First-principles data

With hybrid DFT (HSE06), we obtain for triclinic AgMn(SeO$_4$)$_2$ [P-1, #2] an electronic permittivity of 3.56, a refractive index of 1.89, a birefringence of 0.147, a reflectance below the gap of 0.094 and an electronic polarisability of 16.9 Å³ per formula unit.
With r²SCAN and r²SCAN+rVV10, we obtain for CaIn2As2 [P63/mmc] an electronic permittivity of 11.7, an ionic permittivity of 6.77, a refractive index of 3.42, a birefringence of 0.277, a reflectance below the gap of 0.300 and an electronic polarisability of 24.7 Å³ per formula unit.
Calculations on tetragonal barium gold fluoride (BaAuF$_4$) [I4/mcm, #140] with hybrid DFT (HSE06) yield an electronic permittivity of 2.52, a refractive index of 1.59, a birefringence of 0.050, a reflectance below the gap of 0.051 and an electronic polarisability of 8.71 Å³ per formula unit.
Calculations on rhombohedral CaSb$_2$Te$_4$ [R-3m, #166] with r²SCAN and r²SCAN+rVV10 yield an electronic permittivity of 17.2, an ionic permittivity of 35.1, a refractive index of 4.14, a birefringence of 0.903, a reflectance below the gap of 0.373 and an electronic polarisability of 46.4 Å³ per formula unit.
With DFT (r2SCAN), we obtain for monoclinic Mg$_2$O(SO$_4$) [C2/m, #12] an electronic permittivity of 2.38, a refractive index of 1.54, a birefringence of 0.024, a reflectance below the gap of 0.046, an electronic polarisability of 7.60 Å³ per formula unit and a highest polar longitudinal frequency of 1313 cm-1.
Calculations on MgHfIrAl [F-43m] with hybrid DFT (HSE06) yield an electronic permittivity of 15.5, a refractive index of 3.94, a birefringence of 0.000, a reflectance below the gap of 0.354 and an electronic polarisability of 12.9 Å³ per formula unit.
Calculations on tetragonal barium copper scandium oxide (Ba$_2$CuScO$_4$) [P4/mmm, #123] with hybrid DFT (HSE06) yield an electronic permittivity of 4.06, a refractive index of 2.02, a birefringence of 0.020, a reflectance below the gap of 0.113 and an electronic polarisability of 16.4 Å³ per formula unit.
Calculations on Sr2YbMoO6 [P21/c] with hybrid DFT (HSE06) yield an electronic permittivity of 4.56, a refractive index of 2.14, a birefringence of 0.036, a reflectance below the gap of 0.131 and an electronic polarisability of 17.7 Å³ per formula unit.
Calculations on monoclinic Ga$_8$O$_5$(BO$_4$)(BO$_3$)$_3$ [Cm, #8] with DFT (r2SCAN) yield an electronic permittivity of 3.00, an ionic permittivity of 4.83, a refractive index of 1.73, a birefringence of 0.068, a reflectance below the gap of 0.072 and an electronic polarisability of 32.4 Å³ per formula unit.
Calculations on tetragonal strontium yttrium tantalate [I4/m, #87] with hybrid DFT (HSE06) yield an electronic permittivity of 3.85, a refractive index of 1.96, a birefringence of 0.028, a reflectance below the gap of 0.105 and an electronic polarisability of 16.4 Å³ per formula unit.
With hybrid DFT (HSE06), we obtain for orthorhombic PtP$_2$O$_6$ [Pmna, #53] an electronic permittivity of 2.87, a refractive index of 1.69, a birefringence of 0.164, a reflectance below the gap of 0.066 and an electronic polarisability of 11.2 Å³ per formula unit.
With r²SCAN and r²SCAN+rVV10, we obtain for double perovskite Cs$_2$NaHoCl$_6$ an electronic permittivity of 2.71, an ionic permittivity of 4.48, a refractive index of 1.64, a birefringence of 0.000, a reflectance below the gap of 0.059 and an electronic polarisability of 25.8 Å³ per formula unit.
With hybrid DFT (HSE06), we obtain for gamma-tricalcium orthophosphate an electronic permittivity of 2.93, a refractive index of 1.71, a birefringence of 0.021, a reflectance below the gap of 0.069 and an electronic polarisability of 13.8 Å³ per formula unit. Experiment gives it a refractive index of 1.701 (at 589 nm, in the basal plane, immersion method). Experiment gives Ca3(PO4)2 (α, P21/c) a size of the birefringence of 0.003.
With r²SCAN and r²SCAN+rVV10, we obtain for monoclinic In$_3$AsSe$_3$ [Cm, #8] an electronic permittivity of 7.97, an ionic permittivity of 5.29, a refractive index of 2.82, a birefringence of 0.124, a reflectance below the gap of 0.227 and an electronic polarisability of 34.1 Å³ per formula unit.
With hybrid DFT (HSE06), we obtain for phenakite-type lithium selenate an electronic permittivity of 2.38, a refractive index of 1.54, a birefringence of 0.008, a reflectance below the gap of 0.046 and an electronic polarisability of 6.56 Å³ per formula unit.
Calculations on Li3MgZrNb3W4O24 [P2] with DFT (r2SCAN) yield an electronic permittivity of 4.51, a lowest optical vibration at Γ of -34 cm⁻¹ and a highest vibration at Γ, with the longitudinal shift of 994 cm⁻¹.
Calculations on CaCrO3 [Pnma] with r²SCAN+U and PBEsol+U yield an electronic permittivity of 11.1, an ionic permittivity of 35.2, a refractive index of 3.34, a birefringence of 0.491, a reflectance below the gap of 0.290 and an electronic polarisability of 9.66 Å³ per formula unit.
Calculations on rock-salt MgS [Fm-3m] with B3LYP yield an electronic permittivity of 4.81. When it is measured, the electronic permittivity is 5.11 (rock-salt).
Calculations on orthorhombic calcium ethanedioate [Pmna, #53] with DFT (r2SCAN) yield an electronic permittivity of 2.22, an ionic permittivity of 2.08, a refractive index of 1.49, a birefringence of 0.131, a reflectance below the gap of 0.039 and an electronic polarisability of 7.55 Å³ per formula unit.
Calculations on orthorhombic sodium aluminum arsenide (Na$_3$AlAs$_2$) [Ibam, #72] with hybrid DFT (HSE06) yield an electronic permittivity of 6.43, a refractive index of 2.54, a birefringence of 0.243, a reflectance below the gap of 0.189 and an electronic polarisability of 22.2 Å³ per formula unit.
With r²SCAN+U and HSE06, we obtain for triclinic BaMn$_2$(P$_2$O$_7$)$_2$ [P-1, #2] an electronic permittivity of 2.91, an ionic permittivity of 4.54, a refractive index of 1.70, a birefringence of 0.143, a reflectance below the gap of 0.068 and an electronic polarisability of 26.2 Å³ per formula unit.
With DFT (r2SCAN), we obtain for triclinic magnesium niobium oxide (MgNb$_4$O$_{10}$) [P1, #1] an electronic permittivity of 8.60, an ionic permittivity of 19.9, a refractive index of 2.93, a birefringence of 0.828, a reflectance below the gap of 0.241 and an electronic polarisability of 30.3 Å³ per formula unit.
With r²SCAN and r²SCAN+rVV10, we obtain for BaSrZnP₂ [Cmc2₁] an electronic permittivity of 8.71, an ionic permittivity of 8.61, a refractive index of 2.95, a birefringence of 0.044, a reflectance below the gap of 0.244 and an electronic polarisability of 22.8 Å³ per formula unit.
With r²SCAN and r²SCAN+rVV10, we obtain for rhombohedral potassium samarium telluride (KSmTe$_2$) [R-3m, #166] an electronic permittivity of 6.09, an ionic permittivity of 6.45, a refractive index of 2.47, a birefringence of 0.419, a reflectance below the gap of 0.179 and an electronic polarisability of 21.6 Å³ per formula unit.
Calculations on cubic KMgBO$_3$ [P2$_1$3, #198] with hybrid DFT (HSE06) yield an electronic permittivity of 2.33, a refractive index of 1.53, a birefringence of 0.000, a reflectance below the gap of 0.043 and an electronic polarisability of 5.79 Å³ per formula unit.
Calculations on monoclinic barium strontium cobalt oxide (BaSrCoO$_4$) [P2$_1$/m, #11] with hybrid DFT (HSE06) yield an electronic permittivity of 3.69, a refractive index of 1.92, a birefringence of 0.049, a reflectance below the gap of 0.099 and an electronic polarisability of 13.2 Å³ per formula unit.
With hybrid DFT (HSE06), we obtain for half-Heusler ErAuSn [F-43m, #216] an electronic permittivity of 18.2, a refractive index of 4.26, a birefringence of 0.000, a reflectance below the gap of 0.384 and an electronic polarisability of 14.9 Å³ per formula unit.
Calculations on monoclinic silver nickel fluoride (AgNiF$_5$) [C2/c, #15] with hybrid DFT (HSE06) yield an electronic permittivity of 4.32, a refractive index of 2.08, a birefringence of 0.969, a reflectance below the gap of 0.123 and an electronic polarisability of 11.6 Å³ per formula unit.
Calculations on monoclinic calcium platinum rhodium oxide (Ca$_2$PtRhO$_6$) [C2/m, #12] with PBEsol+U yield an electronic permittivity of 12.0, an ionic permittivity of 7.45, a refractive index of 3.47, a birefringence of 2.135, a reflectance below the gap of 0.305 and an electronic polarisability of 20.8 Å³ per formula unit.
With DFT (r2SCAN), we obtain for LiScSi$_2$O$_6$ clinopyroxene [C2/c, #15] an electronic permittivity of 2.97, an ionic permittivity of 5.39, a refractive index of 1.72, a birefringence of 0.014, a reflectance below the gap of 0.071 and an electronic polarisability of 10.5 Å³ per formula unit. Experimentally, it has a refractive index of 1.71 (spodumene type, at 589 nm, middle principal value).
Calculations on triclinic silver copper fluoride (AgCuF$_3$) [P-1, #2] with r²SCAN and HSE06 yield an electronic permittivity of 2.79, an ionic permittivity of 5.01, a refractive index of 1.67, a birefringence of 0.036, a reflectance below the gap of 0.063 and an electronic polarisability of 5.55 Å³ per formula unit.
Calculations on triclinic ordered Sb$_2$Se$_{0.75}$S$_{2.25}$ [P-1, #2] with HSE06+D3 yield an electronic permittivity of 12.84, a lowest optical vibration at Γ of 27 cm⁻¹, a highest vibration at Γ, with the longitudinal shift of 347 cm⁻¹ and a birefringence within the layers of 0.157.